Computed values

diamond (carbon), pressure: 20 GPa; DFT (LDA); volume 5 A^3/atom; vs experiment: C (Fd-3m) at ambient pressure: volume 5.67 Å³/atom (283 K, diffraction)
hexagonal Au4In3Sn3 in #187; DFT (r2SCAN); elastic shear modulus 21 GPa; elastic modulus 58 GPa
orthorhombic GaAlS3 in #62; r2SCAN+D4; density ρ 3.20 g/cc; signed distance to the hull of all other phases (positive above) 38 meV per atom
tetragonal chromium sulfide bromide (CrSBr) in #109; r2SCAN+rVV10; E_f -1.0 eV/atom
trigonal CdZn3S4(11-20) surface in #156, film thickness 9.8 Å; DFT (r2SCAN); surface ionization potential (IP) 6.4 eV
B2 VTc; DFT (r2SCAN); density ρ 9.10 g/cc; cohesive energy 5.92 eV/atom; DOS(EF) 0.32 per eV per atom
rhombohedral TlGaO2 in #155; hybrid DFT (HSE06); computed bandgap energy 3.3 eV
cubic indium (In) in #217, Pb(In) center (site 1 of 4), 1 in every 29 substituted; DFT (LDA); D(E) averaged from about 0.4 eV below to about 0.4 eV above EF 0.450 states/eV per atom